Zn2SnS4 in I-4; r²SCAN; theoretical band gap: 1.94 eV
Al2GaN3 in #44, under an applied pressure of 9 GPa; LDA; theoretical band gap: 3.29 eV; vs measured: Al2GaN3 (alloy, P63mc): band gap = 4.87 eV (film, optical transmittance and reflectance)
Sr3Ni4 in P31m; r²SCAN+rVV10; theoretical band gap: 0.00 eV
Cd2SiS4 in #121, lattice fixed to that of Hg2SiS4; DD-r²SCANH; theoretical band gap: 3.96 eV